r2SCAN+rVV10 run on BaLaAlTe4 in P21/m finished: nearest-neighbour bond length d(Al–Te) = 2.58 Å, nearest-neighbour bond length d(La–Te) = 3.23 Å, nearest-neighbour bond length d(Ba–Te) = 3.40 Å
r2SCAN+rVV10 with HSE06 band edges run on chalcopyrite CuGaTe2, Cu_Ga (remark: further charges may be stable) finished: ε(0/-1) − Ev = 0.11 eV, Ec − ε(0/-1) = 1.28 eV, ε(-1/-2) − Ev = 0.41 eV, Ec − ε(-1/-2) = 0.98 eV
r2SCAN+rVV10 run on C6H5O3PSn in Cc, no. 9 finished: ratio of bulk to shear moduli (K/G) = 1.51, vl = 3.19 km s⁻¹, speed of sound (transverse waves) = 1.89 km s⁻¹, mean sound velocity vm = 2.10 km s⁻¹, Debye temperature TD = 277 K, minimum lattice thermal conductivity κ_min = 0.76 W m⁻¹ K⁻¹
MEAM (force field) run on L12-ordered CoPt3, +1.5% biaxial strain parallel to (001) finished: volume per atom = 14.5 Å3/atom; vs experiment: unstrained CoPt3 (Pm-3m): volume = 14.06 Å³/atom (diffraction)
r2SCAN+rVV10 run on Sr2TeCl2 in P-3m1, no. 164 finished: effective mass of holes in the a–b plane = 0.99 m0, hole effective mass along [001] = 45 m0
r2SCAN meta-GGA run on CaPtSi in Pnma, no. 62 finished: product of resistivity and electron mean free path along the least favourable axis = 21.8 ×10⁻¹⁶ Ω m²
r2SCAN+D3(BJ) run on Sr5CaGa4As8 in C2, no. 5 finished: volume per atom = 26.0 Å3/atom
r2SCAN+rVV10 with HSE06 band edges run on CdAlAsSe in R3m, no. 160, Li_Cd, at the defect's most favorable μ limit (remark: further charges may be stable) finished: defect formation energy E^f for a mid-gap Fermi level = 0.52 eV
DFT (PBEsol) run on TiZrO4 in C2/m, -1.5% uniaxial strain along [001] finished: hole effective mass (harmonic mean over directions) = 2.764 m0, median energy of optical transitions = 6.651 eV, strain energy = 1.666 meV per atom, σ (uniaxial, tension positive) = -2.490 GPa
r2SCAN+rVV10 run on RbLiCu2Cl4 in I222, no. 23 finished: enthalpy of formation = -1.40 eV atom⁻¹
r2SCAN+rVV10 run on amorphous As27Ge5Se68 (remark: a learned potential made the glass; this method failed its lab check; its conductivities tend to be low) finished: κAF at 600 K = 0.141 W m⁻¹ K⁻¹
r2SCAN meta-GGA run on In2SnS4 in Cmcm finished: distance to the convex hull = 50 meV per atom, cohesion energy = 3.48 eV atom⁻¹, volumetric mass density = 5.08 g/cm³, formation energy with SOC = -0.633 eV atom⁻¹; vs experiment: In11Sn5.5S22 (alloy): density = 4.99 g/cm³ (single crystal, monoclinic, a = 1563.6 pm cell, X-ray)
r2SCAN+rVV10 run on HgBeO2 in I-42d, no. 122 finished: theoretical band gap = 0.48 eV
r2SCAN meta-GGA run on Mg2Pt4ZnSi3 in P-4m2, no. 115 finished: ωp = 4.35 eV, rms Fermi velocity ⟨v_F²⟩^(1/2) = 5.86 ×10⁵ m/s, ρ0λ product = 16.1 ×10⁻¹⁶ Ω m², min. plasma freq. = 3.79 eV, plasma frequency along the direction where it is highest = 4.60 eV, product of resistivity and electron mean free path along the most favourable axis = 14.6 ×10⁻¹⁶ Ω m²
r2SCAN+rVV10 run on R-3m PdCoO2(01-12) on Im-3m W(110), fit 2 finished: work per unit area to separate the interface into two free surfaces = 3.50 J/m2, minimum interfacial distance = 1.97 Å, work function of PdCoO2 minus that of W = 0.0392 eV
r2SCAN+rVV10 run on rhombohedral AlF3(01-12)/cubic CdTe(110) interface finished: work per unit area to separate the interface into two free surfaces = 0.313 J/m2, minimum interfacial distance = 2.35 Å, dipole-induced potential shift at the interface = 0.837 eV